First-principles data

When La₄Pt in P2/m is calculated with DFT-HSE06 (remark: without LO-TO splitting), the highest zone-center phonon is 129 cm⁻¹.
We ran PET-OMat-S (machine-learned potential) on CaSnTe2 in P4/mmm (remark: without LO-TO splitting) and found that its highest zone-center phonon is 153 cm⁻¹.
We ran r²SCAN+D3(BJ) on Hf₂TaSe₄Te₂ in P3m1 (under uniaxial strain of +1% in the [1-100] direction, other dimensions fixed) (remark: without LO-TO splitting) and found that its highest zone-center phonon is 230 cm⁻¹.
We ran PET-OMAD-S (machine-learned potential) on CaIn2GaAl in I-4m2 (remark: without LO-TO splitting) and found that its highest zone-center phonon is 228 cm⁻¹.
We ran DFT-PBEsol on LaFe₂C₂ in I4/mmm (+4.5% biaxial strain in (001), no Poisson relaxation) (remark: without LO-TO splitting) and found that its highest zone-center phonon is 562 cm⁻¹.
When 2H-WSe₂ is calculated with DFT-r2SCAN (remark: without LO-TO splitting), the highest zone-center phonon is 308 cm⁻¹. In the lab, WSe2 (P63/mmc) shows a highest zone-centre phonon of 310 cm⁻¹ (resonant Raman scattering).
We ran PET-OMat-S (machine-learned potential) on Sn₂Cd₃SSe₄ in Imm2 (remark: without LO-TO splitting) and found that its highest zone-center phonon is 274 cm⁻¹.
When a two-dimensional structure of B₂NSb is calculated with PET-MAD-S 1.6 (machine-learned potential) (remark: without LO-TO splitting), the highest zone-center phonon is 1151 cm⁻¹.
When D022 NbAl₃ (-2.4% (110) biaxial strain) is calculated with optB88-vdW (remark: without LO-TO splitting), the highest zone-center phonon is 375 cm⁻¹.
When In6NP2As3 in P3m1 (-1% biaxial strain in the (0001) plane) is calculated with DFT-r2SCAN (remark: without LO-TO splitting), the highest zone-center phonon is 502 cm⁻¹.
When Cs₂NaMoBr₆ in Fm-3m is calculated with r²SCAN+U+rVV10 (remark: without LO-TO splitting), the highest zone-center phonon is 229 cm⁻¹.
When Zr₂Sn₂PtS₁₀ in P-3m1 (pressure: 1 GPa) is calculated with HSE06+D3(BJ) (remark: without LO-TO splitting), the highest zone-center phonon is 388 cm⁻¹.
When CsVHP₃O₁₀ in C2/c is calculated with r²SCAN+U (remark: has imaginary modes; without LO-TO splitting), the highest zone-center phonon is 1415 cm⁻¹.
We ran DFT-r2SCAN on Sr₇Ru₄O₁₉ in C2/m (remark: without LO-TO splitting) and found that its highest zone-center phonon is 756 cm⁻¹.
When BeCu₂BrCl₃ in Cm (-0.8% (010) biaxial strain) is calculated with DFT-PBEsol (remark: without LO-TO splitting), the highest zone-center phonon is 543 cm⁻¹.
We ran SevenNet-l3i5+D3(BJ) (machine-learned potential) on CaMg₅Se₆ in C2/m (remark: without LO-TO splitting) and found that its highest zone-center phonon is 292 cm⁻¹.
We ran DFT-PBEsol on MnCo₂Sn₃ in Cmmm (+2% biaxial strain in (100), no Poisson relaxation) (remark: without LO-TO splitting) and found that its highest zone-center phonon is 254 cm⁻¹.
We ran r²SCAN+U+rVV10 on C₄H₆Mn₂O₆ in P2₁/c (remark: without LO-TO splitting) and found that its highest zone-center phonon is 3794 cm⁻¹.
When PbTi₂O₅ in Pmmn (pressure: 3 GPa) is calculated with DFT-r2SCAN (remark: without LO-TO splitting), the highest zone-center phonon is 815 cm⁻¹.
We ran DFT-PBEsol on Mg₅Ag₆In in Immm (remark: without LO-TO splitting) and found that its highest zone-center phonon is 257 cm⁻¹.
When SrSnTa₂O₇ in I-4m2 is calculated with DFT-r2SCAN (remark: has imaginary modes; without LO-TO splitting), the highest zone-center phonon is 753 cm⁻¹.
When BiScO₃ in R3c is calculated with DFT-r2SCAN (remark: without LO-TO splitting), the highest zone-center phonon is 668 cm⁻¹.
When ScSbV₂O₈ in P2 is calculated with PET-MAD-S 1.6 (machine-learned potential) (remark: without LO-TO splitting), the highest zone-center phonon is 924 cm⁻¹.
When WPd₈ in I4/mmm is calculated with MACE-MPA-0 (machine-learned potential) (remark: without LO-TO splitting), the highest zone-center phonon is 199 cm⁻¹.
We ran DFT-PBEsol on Ag₃GaTe₄ in I-42m (remark: without LO-TO splitting) and found that its highest zone-center phonon is 196 cm⁻¹.
We ran r²SCAN+U on FeTa₃(PO₄)₆ in R3 (remark: without LO-TO splitting) and found that its highest zone-center phonon is 1299 cm⁻¹.
When BaAg₂Hg₂O₄ in P4/nbm is calculated with DFT-r2SCAN (remark: without LO-TO splitting), the highest zone-center phonon is 575 cm⁻¹.
When AlTaS4 in P2/m is calculated with r²SCAN+rVV10 (remark: has imaginary modes; without LO-TO splitting), the highest zone-center phonon is 417 cm⁻¹.
When Sc₂SbS in R-3m is calculated with PET-OMat-S (machine-learned potential) (remark: without LO-TO splitting), the highest zone-center phonon is 282 cm⁻¹.
When RbNaPtH₂ in R3m is calculated with DFT-r2SCAN (remark: without LO-TO splitting), the highest zone-center phonon is 2062 cm⁻¹.
When VZnAl₂ in I-4m2 is calculated with DFT-HSE06 (remark: without LO-TO splitting), the highest zone-center phonon is 368 cm⁻¹.
We ran DFT-PBEsol on ScPtRhZn in I-4m2 (remark: without LO-TO splitting) and found that its highest zone-center phonon is 257 cm⁻¹.